Cs3AsO4 (cesium arsenate) [R3m] was studied in r2SCAN, where its formation energy equals -1.8 eV per atom. When Cs3AsO4 (phase not stated) is measured, the formation enthalpy is -1668.5 kJ/mol (298.15 K).
Within r2SCAN+rVV10, NaTlTeO3 [Iba2] is found to have a formation energy of -1.3 eV per atom.
BaIrPH [P4/nmm] was studied in r2SCAN, where its formation energy equals -0.9 eV per atom.
CaTe3 [I4/mmm] was studied in r2SCAN+rVV10, where its formation energy equals -0.9 eV per atom.
Mo2SiP [P-6m2] was studied in PBE, where its formation energy equals -0.5 eV per atom.
Within r2SCAN+rVV10, NbTe4 (niobium tetratelluride) [P4/mcc] is found to have a formation energy of -0.4 eV per atom.
Within PET-OMAD-S (machine-learned potential), NaZn3 [Pm-3m] is found to have a formation energy of 0.2 eV per atom.
PbSn4SiO4(PO4)2 [P21] was studied in r2SCAN+rVV10, where its formation energy equals -2.0 eV per atom.
WTiC2 [P-6m2] was studied in PBEsol, where its formation energy equals -0.2 eV per atom.
Within PBE, ordered K1.25Na0.75O [P-43m] is found to have a formation energy of -1.0 eV per atom.
Within r2SCAN+rVV10, CsCuO2 [Cmcm] is found to have a formation energy of -1.2 eV per atom.
Within PBE, ZrCuSi [P6_3/mmc] is found to have a formation energy of -0.6 eV per atom.
LiIO3 [P63] was studied in SevenNet-0 (machine-learned potential), where its formation energy equals -1.0 eV per atom. In the lab, it shows a formation enthalpy of -503 kJ/mol (298 K).
KBi [P4/mmm] was studied in vdW-DF-cx, where its formation energy equals -0.4 eV per atom.
Nb2S2F [C2/m] (spin polarisation off) was studied in PBE, where its formation energy equals -1.4 eV per atom.
BeVO2(PO4) [P1] was studied in LDA, where its formation energy equals -2.7 eV per atom.
Within PET-OMAD-S (machine-learned potential), Sb4C3 [R-3m] is found to have a formation energy of 1.2 eV per atom.
ordered Sn0.25Si0.75O2 [Immm] was studied in PBE, where its formation energy equals -2.2 eV per atom.
Within r2SCAN, scheelite-type strontium molybdate [I4_1/a] (remark: doubtful: it includes the strain energy of another functional's geometry) is found to have a formation energy of -2.8 eV per atom. As measured, it has a formation enthalpy of -1549 kJ/mol (298 K, Kubaschewski's thermochemical tables).
rocksalt cadmium sulfide was studied in HSE06+D3, where its formation energy equals -0.7 eV per atom. Measurements on CdS (ZnS type) find a formation enthalpy of -162 kJ/mol.
Within r2SCAN+U, LiYMo2O8 [I-4] is found to have a formation energy of -2.5 eV per atom.
Si2O(BO3)2 [P-3] was studied in r2SCAN, where its formation energy equals -2.8 eV per atom.
CsCaPt5Sb2 [P4/mmm] was studied in r2SCAN+rVV10, where its formation energy equals -0.6 eV per atom.
Lu2BeO4 [P2_1/m] was studied in r2SCAN, where its formation energy equals -3.6 eV per atom.